First-principles data

At the r²SCAN level, MoZn3 [Pm-3m] shows a cell parameter a of 3.826 Å, a D_calc of 8.663 g/cm^3, an average distance from each atom to its closest neighbor of 2.705 Å and a shortest interatomic distance of 2.705 Å. According to r²SCAN, As substituting for Si in Sr3SiO [Pnma] (1 in 8) has a cell parameter a of 7.127 Å, a unit-cell edge length b of 10.08 Å, a cell parameter along the c axis of 7.115 Å, an average distance from the impurity site to the 8 nearest atoms of 3.398 Å and a volume change per atom of -0.452 %. At the r²SCAN level, AlScN2 [C2/m] (-3% biaxial strain in the (100) plane) shows a cell parameter a of 15.85 Å, a unit-cell edge length b of 2.942 Å, a cell parameter along the c axis of 5.128 Å, a D_calc of 4.390 g/cm^3, an average distance from each atom to its closest neighbor of 2.076 Å and a smallest first-neighbour distance of aluminum of 2.015 Å. At the r²SCAN level, a S-on-N substitution (SN) (site 2 of 2) in CrNTa [P31m] (1 in 9) shows a cell parameter a of 5.152 Å, a cell parameter along the c axis of 4.578 Å, an average distance from the impurity site to the 6 nearest atoms of 2.365 Å and a volume change per atom of 2.095 %. At the r²SCAN level, Ba2S3Sr [P-3m1] shows a cell parameter a of 4.449 Å, a cell parameter along the c axis of 10.93 Å, a D_calc of 4.063 g/cm^3 and an average distance from each atom to its closest neighbor of 3.131 Å. At the r²SCAN level, NaYRuH6 [F-43m] shows a cell parameter a of 6.994 Å, a D_calc of 4.253 g/cm^3 and an average distance from each atom to its closest neighbor of 1.869 Å. According to r2SCANh, Na3MoO4Cl [P4/nmm] has a cell parameter a of 7.440 Å and a cell parameter along the c axis of 5.298 Å. As measured, Na3MoO4Cl (P4/nmm) has a = 7.494, c = 5.341 Å (296 K, diffraction). At the r²SCAN level, Ga2Ni2Sr [I4/mmm] shows a cell parameter a of 4.168 Å, a cell parameter along the c axis of 10.46 Å, a D_calc of 6.292 g/cm^3, an average distance from each atom to its closest neighbor of 2.552 Å and a shortest interatomic distance of 2.362 Å. According to GGA-PBEsol, AlCo5 [Amm2] (no spin) has a cell parameter a of 3.944 Å, a unit-cell edge length b of 2.493 Å, a D_calc of 8.565 g/cm^3 and an average distance from each atom to its closest neighbor of 2.410 Å. According to r²SCAN, Ag2CuAl [P4/mmm] (remark: doubtful: the k-mesh, or the interpolation on it, may be too coarse) has a cell parameter a of 4.046 Å, a cell parameter along the c axis of 3.697 Å and an average distance from each atom to its closest neighbor of 2.740 Å. According to HSE, CoVO4 [C2/m] has a cell parameter a of 11.55 Å, a unit-cell edge length b of 3.655 Å, a cell parameter along the c axis of 6.274 Å, a D_calc of 4.579 g/cm^3, an average distance from each atom to its closest neighbor of 1.748 Å and a cell angle beta (conventional cell) of 107.9 degrees. At the GGA-PBEsol level, In4SSe [R-3m] shows a cell parameter a of 3.934 Å, a cell parameter along the c axis of 68.08 Å, a D_calc of 6.225 g/cm^3 and an average distance from each atom to its closest neighbor of 2.837 Å. According to r²SCAN, a Cs-on-Ba substitution (CsBa) in Ag3BaIn4 [P4/mmm] (1 in 4) has a cell parameter a of 4.773 Å, a cell parameter along the c axis of 9.191 Å, an average distance from the impurity site to the 16 nearest atoms of 3.768 Å and a volume change per atom of 1.228 %. According to vdW-DF-cx, tetragonal Fe2B [I4/mcm] has a cell parameter a of 5.008 Å and a cell parameter along the c axis of 4.184 Å. Experimentally, it has a = 5.08, c = 4.25 Å (tetragonal). At the r²SCAN level, a Mn-on-Ti substitution (MnTi) (site 2 of 3) in Ga2N2TaTi3 [P3m1] (1 in 12) shows a cell parameter a of 3.002 Å, a cell parameter along the c axis of 13.41 Å, an average distance from the impurity site to the 3 nearest atoms of 2.141 Å and a volume change per atom of -0.140 %. At the GGA-PBEsol level, LuNi [Pnma] shows a cell parameter a of 6.828 Å, a unit-cell edge length b of 4.012 Å and a cell parameter along the c axis of 5.259 Å. At the r²SCAN level, HgNaTe [C2/m] (remark: doubtful: two programs disagree under PBEsol) shows a cell parameter a of 8.014 Å. At the r²SCAN level, CaO6SrVZr [F-43m] shows a cell parameter a of 7.941 Å, a D_calc of 4.853 g/cm^3 and an average distance from each atom to its closest neighbor of 2.104 Å. According to r²SCAN, Ga2YZn [P4/mmm] has a cell parameter a of 4.243 Å, a cell parameter along the c axis of 4.175 Å, a D_calc of 6.490 g/cm^3 and an average distance from each atom to its closest neighbor of 2.976 Å. According to r2SCAN+rVV10, Fe2Ga2S5 [P-3m1] (remark: not the ground state) has a cell parameter a of 3.611 Å, a cell parameter along the c axis of 15.04 Å, a D_calc of 4.023 g/cm^3, an average distance from each atom to its closest neighbor of 2.317 Å and a mean interlayer distance of 15.04 Å. According to r2SCAN+D3(BJ), C2Cl16Si6 [P-1] (at 3 GPa) has a cell parameter a of 8.089 Å, a unit-cell edge length b of 8.475 Å, a cell parameter along the c axis of 8.616 Å, a D_calc of 2.489 g/cm^3, an average distance from each atom to its closest neighbor of 1.974 Å and a smallest first-neighbour distance of chlorine of 2.007 Å. At the r2SCAN+rVV10 level, AsInPSb [R3m] shows a cell parameter a of 4.074 Å, a cell parameter along the c axis of 25.32 Å, a D_calc of 4.689 g/cm^3, an average distance from each atom to its closest neighbor of 2.606 Å, a smallest first-neighbour distance of indium of 2.471 Å and a d_max from In to its first coordination shell of 2.822 Å. According to MS2, SrSeO4 [P21/c] has a cell parameter a of 6.868 Å, a unit-cell edge length b of 7.376 Å, a cell parameter along the c axis of 8.662 Å and a beta of 126.80 degrees. Experiment gives SrSeO4 (P21/c) b = 7.34 Å (single crystal, single-crystal X-ray diffraction, on the paper's own axes). According to GGA-PBEsol, LuNiSi3 [Cmmm] has a cell parameter a of 3.859 Å, a unit-cell edge length b of 20.715 Å and a cell parameter along the c axis of 3.851 Å.